## Ti2Pt3Zn [C2/m]
PBEsol+DMFT results
Sommerfeld coefficient γ: 15.414 mJ/(mol K²)

## TaMnGe [P-62m]
PBEsol+DMFT results
Sommerfeld coefficient γ: 18.378 mJ/(mol K²)

## CrCo7 [P-6m2]
PBEsol+DMFT results
Sommerfeld coefficient γ: 69.512 mJ/(mol K²)

## (101) NbRh surface [P4/mmm], 9.1 Å thick film
PBEsol+DMFT results
Sommerfeld coefficient γ: 5.188 mJ/(mol K²)

## (110) CrMn2Si surface [P4/mmm], 7.9 Å thick film
PBEsol+DMFT results
Sommerfeld coefficient γ: 19.292 mJ/(mol K²)

## Sn2TiTe2Se4 [C2/m], (001) in-plane biaxial strain of -3%
PBEsol+DMFT results
Sommerfeld coefficient γ: 9.063 mJ/(mol K²)

## ordered W0.75Mo0.25N [P3m1]
PBEsol+DMFT results
Sommerfeld coefficient γ: 3.076 mJ/(mol K²)

## BaRh2GeP [Fmm2]
PBEsol+DMFT results
Sommerfeld coefficient γ: 5.265 mJ/(mol K²)

## LaNiO3 [Imma], (001) in-plane biaxial strain of -1.5%
PBEsol+DMFT results
Sommerfeld coefficient γ: 9.065 mJ/(mol K²)
expt.: LaNiO3 (R-3c): Sommerfeld coefficient 11.7 mJ/(mol K²) (on a single crystal)

## iron (Fe) [Fm-3m], 5 GPa
PBEsol+DMFT results
Sommerfeld coefficient γ: 7.117 mJ/(mol K²)
expt.: Fe (Im-3m) at ambient pressure: Sommerfeld coefficient 5.02 mJ/(mol K²) (low-temperature linear term, rough value)

## TiNb2Mn3 [P4/mmm], under uniaxial strain of -1% in the [100] direction
PBEsol+DMFT results
Sommerfeld coefficient γ: 20.346 mJ/(mol K²)

## Ta2NbW3 [R-3m]
PBEsol+DMFT results
Sommerfeld coefficient γ: 7.590 mJ/(mol K²)

## Ta2VFe [Fm-3m], (110) surface, 4.3 Å film
PBEsol+DMFT results
Sommerfeld coefficient γ: 19.796 mJ/(mol K²)

## Y4Co3Pt [P4/mmm]
PBEsol+DMFT results
Sommerfeld coefficient γ: 29.920 mJ/(mol K²)

## ZrTi5O3 [P31m]
PBEsol+DMFT results
Sommerfeld coefficient γ: 9.090 mJ/(mol K²)

## Ti2GeC [R-3m]
PBEsol+DMFT results
Sommerfeld coefficient γ: 6.348 mJ/(mol K²)
expt.: Ti2GeC (P63/mmc): Sommerfeld coefficient 4.8 mJ/(mol K²) (at low temperatures, from the heat capacity)